First-principles data

According to r2SCAN, SrTeO₃ in #14 (NM calculation) has a formation energy of -2.07 eV/atom.

According to r2SCAN, HfCo₂Zn in #225 has a formation energy of -0.25 eV/atom.

At the PBEsol level, NdZrSb in #139 shows a formation energy of -0.87 eV/atom.

According to r2SCAN, Li₂ZnGe in #194 has a formation energy of -0.39 eV/atom.

At the BEEF-vdW level, ordered PbSe₀.₈Te₀.₂ in #139 (remark: doubtful: it includes the strain energy of another functional's geometry) shows a formation energy of -0.54 eV/atom.

According to r2SCAN, Hf2Ga2N in P-3m1 has a formation energy of -0.89 eV/atom.

According to r2SCAN, Ba2CuOsO6 in I4/mmm has a formation energy of -1.95 eV/atom.

According to rev-vdW-DF2, Nb₂SiTe₄ in #14 has a formation energy of -0.48 eV/atom.

At the r²SCAN+rVV10 level, C₆H₄BClF₃NO₂ in #15 shows a formation energy of -0.81 eV/atom.

According to PET-OMat (a learned potential that was trained on PBE), at its own relaxed structure and not DFT's, L12 TmPt₃ has a formation energy of -1.07 eV/atom. Measurements on it find a formation enthalpy of -364.4 kJ/mol (powder, direct synthesis calorimetry).

According to r²SCAN+U, Mo₅O₁₂ in #167 has a formation energy of -1.98 eV/atom.

At the r2SCAN level, TlDySe₂ in #166 shows a formation energy of -1.61 eV/atom.